DFT results

At the r2SCAN meta-GGA level, SrCaCu4Ge2 in P-6m2 shows a real part of the relative permittivity at 633 nm of -5.0 and an imaginary part of the relative permittivity at 633 nm of 13. At the r2SCAN meta-GGA level, La8IrAg2 in C2/m shows a ħω_p of 2.17 eV, an rms electron group velocity at EF of 2.38 ×10⁵ m/s, a ρλ of 27.0 ×10⁻¹⁶ Ω m², a lowest free-carrier plasma energy of 2.00 eV, a max. plasma freq. of 2.47 eV and an electrical resistivity times electron mean free path (ρ·λ) for transport along the best axis of 21.7 ×10⁻¹⁶ Ω m². According to r2SCAN meta-GGA, Ta2WRh in P4/mmm has a cell volume per atom of 16.3 Å^3/atom. At the r2SCAN meta-GGA level, Zr9Ni2P4 in P4/mbm shows a cell volume per atom of 17.9 Å^3/atom. When it is measured, the volume is 17.74 Å³/atom (296 K, diffraction). According to r2SCAN meta-GGA, Y5Si3 in I4/mcm has a volumetric mass density of 4.52 g cm⁻³. When Y5Si3 (Mn5Si3 type, P63/mcm) is measured, the density is 4.46 g/cm³. According to r2SCAN meta-GGA, Y8CSe3S4 in R-3m has a heat of formation of -2.00 eV per atom. According to r2SCAN meta-GGA, infinite-layer CaCuO2 has a mean net atomic charge of Ca from Bader analysis of 1.58 e, a mean net atomic charge of Cu from Bader analysis of 1.01 e and a mean net atomic charge of O from Bader analysis of -1.29 e. At the r2SCAN meta-GGA level, fluorite-type CoSi2 ([111] axis strained uniaxially by -3%) shows a lattice parameter along the a axis of 5.292 Å, a volumetric mass density of 5.164 g cm⁻³, an avg. NN distance rNN of 2.267 Å, a shortest Si nearest-neighbour distance of 2.267 Å, a longest Si–X distance (X = first-shell neighbor) of 2.300 Å and a strain averaged over the two transverse directions of 0.832 %. In the lab, unstrained CoSi2 (cubic, Fm-3m) shows a density of 4.954 g/cm³. In the lab, unstrained CoSi2 (fluorite, Fm-3m) shows a = 5.36 Å (298 K). According to r2SCAN meta-GGA, Pd4Cu3Sn2 in C2/m has a lattice parameter along the a axis of 8.264 Å, a lattice constant b of 4.077 Å, a unit-cell parameter c of 8.199 Å, a volumetric mass density of 10.52 g cm⁻³, an avg. NN distance rNN of 2.649 Å and an angle β between the conventional lattice vectors a and c of 102.5 deg. According to TASK, the (1 1 0) surface of TiTa2 in I4/mmm (13.9 Å thick) has a vacuum work function of 4.44 eV. At the r2SCAN with the coupling to phonons level, Y3HgTe2 in Immm shows a linear specific heat coefficient at the r2SCAN level of 6.98 mJ/(mol K²). At the r2SCAN meta-GGA level, ScZr4Zn5 in P4/mmm shows a n(Sc 3d) per atom summed over filled states of 2.2, a Sc 3d-band center vs. EF (occupied states) of -1.45 eV, a n(Zr 4d) per atom summed over filled states of 3.5, a Zr 4d-band center vs. EF (occupied states) of -1.64 eV, a n(Zn 3d) per atom summed over filled states of 9.9 and a Zn 3d-band center vs. EF (occupied states) of -7.20 eV. At the r2SCAN meta-GGA level, Mg8NiIn2 in Immm shows an In quadrupolar coupling constant CQ (absolute value) of 75.2 MHz and a highest nuclear quadrupole resonance frequency of indium of 12.5 MHz. According to r2SCAN+rVV10, C15H12N2O3 in P21 has an elastic stiffness constant C11 of 17.1 GPa, an elastic stiffness constant C12 of 8.7 GPa, an elastic stiffness constant C13 of 7.9 GPa, an elastic stiffness constant C22 of 14.9 GPa, an elastic stiffness constant C23 of 7.7 GPa and an elastic stiffness constant C33 of 18.2 GPa. According to r2SCAN meta-GGA, Fe3Ni4Zn in Pmmm has a volume dependence of the magnetic moment, ∂ln m/∂ln V of 0.48. According to r2SCAN+rVV10 with HSE06 band edges, a vacant Ga site (Va_{Ga}) in BaGa2Se4 in Cccm (Δμ at the growth limit of lowest defect ΔHf) has a formation energy (charge +3, Fermi level at VBM) of 0.96 eV, a formation energy (charge +2, Fermi level at VBM) of 0.87 eV, a formation energy (charge +1, Fermi level at VBM) of 1.47 eV, a formation energy (charge 0, Fermi level at VBM) of 2.42 eV, a formation energy (charge -1, Fermi level at VBM) of 3.60 eV and a formation energy (charge -2, Fermi level at VBM) of 5.40 eV. According to r2SCAN meta-GGA, Cs2LiGaF6 in P-3m1 has a Pugh ratio (K/G) of 2.23, a speed of longitudinal sound waves of 3.22 km/s, a transverse wave speed cT of 1.71 km/s, an average speed of sound of 1.91 km/s, a ΘD of 221 K and a minimal lattice thermal conductivity (k_min) of 0.56 W m⁻¹ K⁻¹. According to r2SCAN meta-GGA, YbPtIn4 in Cmcm (remark: metallic, and in good metals electrons carry most of the heat) has a Pugh ratio (K/G) of 2.48, a speed of longitudinal sound waves of 3.35 km/s, a transverse wave speed cT of 1.72 km/s, an average speed of sound of 1.92 km/s, a ΘD of 201 K and a minimal lattice thermal conductivity (k_min) of 0.46 W m⁻¹ K⁻¹. At the r2SCAN meta-GGA level, Cu13CrGe3S16 in P-43n shows a bulk modulus of 84 GPa. According to r2SCAN with HSE06 band edges, a Nb2Se/SiGe(110) Schottky contact (remark: this method failed its lab check) has a barrier height ΦBn of 0.41 eV and a barrier height ΦBp of 0.62 eV. According to DFT (PBEsol), PtNi7 in Cmmm (+1.6% (001) biaxial strain) has a longest Ni–X distance (X = first-shell neighbor) of 2.624 Å and an out-of-plane strain ε⊥ for the (001) orientation of -1.995 %. At the r2SCAN meta-GGA level, Zr6FeTe2 in P-62m shows a heat of formation of -0.55 eV per atom. According to r2SCAN+U+rVV10, (VO)2F4·3H2O in C2/c has an RMS atomic displacement (V, a axis, 298 K) of 0.103 Å, an RMS atomic displacement (V, b axis, 298 K) of 0.091 Å, a root-mean-square displacement of vanadium along the c axis at 298 K of 0.087 Å, an RMS atomic displacement (O, a axis, 298 K) of 0.128 Å, an RMS atomic displacement (O, b axis, 298 K) of 0.123 Å and a root-mean-square displacement of oxygen along the c axis at 298 K of 0.135 Å. According to r2SCAN meta-GGA, BaCuGe3 in I4mm (at the lattice parameters of BaAuGe3) has a density of electronic states g(E) within roughly 0.2 eV on either side of the Fermi level of 0.257 states/eV per atom. At the HSE06 hybrid DFT level, B1 KBr shows an electronic dielectric constant of 2.45, an index of refraction of 1.57, a birefringence of 0.000, an electronic zero-frequency reflectivity R(0) of 0.049 and an αe of 5.45 Å³ per formula unit. When it is measured, the electronic permittivity is 2.33 (rock-salt, square of optical refractive index) and the refractive index is 1.56 (at 632 nm). According to r2SCAN+rVV10, the (10-14) surface of BaCaTe2 in R-3m has an E_vac − E_VBM (semilocal DFT) of 4.59 eV and a surface electron affinity (semilocal DFT) of 2.83 eV. According to r2SCAN+SOC, electrons in Sr2CaSe3 in P-3m1 has a thermoelectric power (TEP) at 900 K with doping of 1e+18 per cubic centimetre of -636 μV K⁻¹, a thermoelectric power (TEP) at 900 K with doping of 1e+19 per cubic centimetre of -438 μV K⁻¹, a thermoelectric power (TEP) at 900 K with doping of 1e+20 per cubic centimetre of -245 μV K⁻¹ and a thermoelectric power (TEP) at 900 K with doping of 1e+21 per cubic centimetre of -86 μV K⁻¹. According to r2SCAN meta-GGA, Cu2Sc2SO3 in Cm (remark: doubtful) has an electron effective mass of 1.00 mₑ. At the r2SCAN+rVV10 level, Ca2Sc2Bi2As in I4/mmm shows a wavelength of the dip in R(λ) of 400 nm and a reflectance at the dip minimum of 42 %. According to r2SCAN with HSE06 band edges, Lu5Si3 on AlGaN2(000-1) (remark: this method failed its lab check) has a barrier height ΦBn of 1.48 eV and a barrier height ΦBp of 2.71 eV. At the HSE06 hybrid DFT level, Ge substituting for Sb in InSb in P3m1 (1 in 18) (remark: doubtful) shows a substitution energy of 1.11 eV. According to HSE06 hybrid DFT, Cs4KMn3Br12 in Im-3m has a computed band gap Eg of 0.00 eV.